According to rev-vdW-DF2, OsB2 in P63/mmc has a total magnetic moment per atom of 0.00 μ_B/atom.

According to r2SCAN+U, Mg2NiO3 in C2/m has a total magnetic moment per atom of 0.00 μ_B/atom.

According to r2SCAN+U, TiW2O6 in P21/c (remark: the magnetic order is undecided) has a total magnetic moment per atom of 0.44 μ_B/atom.

According to r²SCAN, Ba2Zn3Ga2 in C2/m, no. 12 has a total magnetic moment per atom of 0.06 μ_B/atom.

At the r2SCAN+rVV10 level, Ba2Sn3Sb6 in Pnma, no. 62 shows a total magnetic moment per atom of 0.00 μ_B/atom.

At the PBEsol level, Ba2MnTeO6 in Fm-3m, no. 225 (remark: not the ground state) shows a total magnetic moment per atom of 0.50 μ_B/atom.

At the r2SCANh level, MnGeBr4 in C2/m, no. 12 shows a total magnetic moment per atom of 0.83 μ_B/atom.

According to r²SCAN, Am3TaO6 in P2_1/c, no. 14 has a total magnetic moment per atom of 2.00 μ_B/atom.

At the r²SCAN level, MgTaNi14 in P4/mmm, no. 123 shows a total magnetic moment per atom of 0.45 μ_B/atom.

According to r2SCAN+U, BaFeNpO5 in C2/c, no. 15 has a total magnetic moment per atom of 0.62 μ_B/atom.

According to r2SCANh, CdTiO3 in R3c, no. 161 has a total magnetic moment per atom of 0.00 μ_B/atom.

At the r²SCAN level, NbV2Al in P4/mmm, no. 123 shows a total magnetic moment per atom of 0.00 μ_B/atom.

At the r²SCAN level, Rb2ZrTe3O12 in R-3m, no. 166 shows a total magnetic moment per atom of 0.00 μ_B/atom.

According to RPBE, YbFe2O4 in R-3m has a total magnetic moment per atom of 0.07 μ_B/atom.

At the r²SCAN level, La5Co2Ge in I4/mcm, no. 140 shows a total magnetic moment per atom of 0.00 μ_B/atom.

According to HSE06, ordered Mg0.375Zn0.625O in P3m1, no. 156 has a total magnetic moment per atom of 0.00 μ_B/atom.

At the r2SCAN+U+rVV10 level, V3OI7 in P3m1, no. 156 shows a total magnetic moment per atom of 0.55 μ_B/atom.

At the PBEsol+SOC level, USbTe in P4/nmm, no. 129 shows a total magnetic moment per atom of 0.69 μ_B/atom. In the lab, it shows a saturation moment per atom of 0.6433 μB (2 K, vibrating-sample magnetometry).

At the r²SCAN level, Y2Mn12GaGe11 in P6mm, no. 183 shows a total magnetic moment per atom of 0.03 μ_B/atom.

At the r²SCAN level, Sc3Zr3MnSb2 in P-62m, no. 189 shows a total magnetic moment per atom of 0.00 μ_B/atom.

At the r2SCAN+U level, MnPtSnO6 in P4_2nm, no. 102 shows a total magnetic moment per atom of 0.00 μ_B/atom.

At the r2SCAN+U level, Li8Mn2Fe2O11 in P1, no. 1 shows a total magnetic moment per atom of 0.00 μ_B/atom.

At the r²SCAN level, La4Pd3Zn in Pmm2, no. 25 shows a total magnetic moment per atom of 0.00 μ_B/atom.

According to WC, L12 TiCo3 in Pm-3m, no. 221 (-0.75% biaxial strain in the (001) plane) has a total magnetic moment per atom of 0.68 μ_B/atom.